1. hexagonal europia: MACE-MPA-0 (machine-learned potential) volume per atom 15.0 Å^3/atom; vs experiment: Eu2O3 (Ia-3): volume 16.05 Å³/atom (diffraction)
2. Ta2Co (space group I4/mcm): BLYP volume per atom 16.1 Å^3/atom; vs experiment: volume 15.49 Å³/atom (diffraction)
3. RhPt5Cu2 (space group Pbam, #55): r2SCAN volume per atom 14.2 Å^3/atom
4. YBa2Ag3O6 (space group P4/mmm, #123), at a pressure of 4 GPa: MACE-MPA-0 (machine-learned potential) volume per atom 17.0 Å^3/atom
5. C16H16BClFeO3 (space group P-1): r2SCAN+rVV10 volume per atom 10.1 Å^3/atom
6. CoNi2Zn (space group P4/mmm, #123): MS-B86bl (remark: doubtful: it relaxed to a cell whose proportions differ from the given one's by over 8%) volume per atom 11.4 Å^3/atom
7. Ti2NbNi2 (space group P4/mbm, #127): r2SCAN volume per atom 14.4 Å^3/atom
8. Ti3HfCN3 (space group P4/mmm, #123), [110] axis strained uniaxially by +3%: GFN1-xTB (tight binding) volume per atom 9.9 Å^3/atom
9. CaPtIn2 (space group Cmcm): r2SCAN volume per atom 22.7 Å^3/atom
10. PbSi8C (space group R3m): r2SCAN volume per atom 19.7 Å^3/atom
11. ordered RbSr0.5Ca0.5F3 (space group P21/c, #14): r2SCAN volume per atom 18.8 Å^3/atom
12. Ba2Pt2InSnGe4 (space group P4mm, #99), (1+1) SL: HSE06 volume per atom 23.4 Å^3/atom
13. AgHg2BSe2S2 (space group Pmn21, #31): SevenNet-l3i5 (machine-learned potential) volume per atom 23.4 Å^3/atom
14. Ti4PtGa (space group I422, #97), (110) biaxial strain, ε = +0.8%: SevenNet-l3i5 (machine-learned potential) volume per atom 17.0 Å^3/atom
15. MnRh (space group Pm-3m), +2.4% biaxial strain in the (110) plane: r2SCAN volume per atom 14.2 Å^3/atom; vs experiment: unstrained MnRh (Pm-3m): volume 14.10 Å³/atom (diffraction)
16. CuAu-type MgIn: r2SCAN volume per atom 22.7 Å^3/atom; vs experiment: volume 23.03 Å³/atom (diffraction)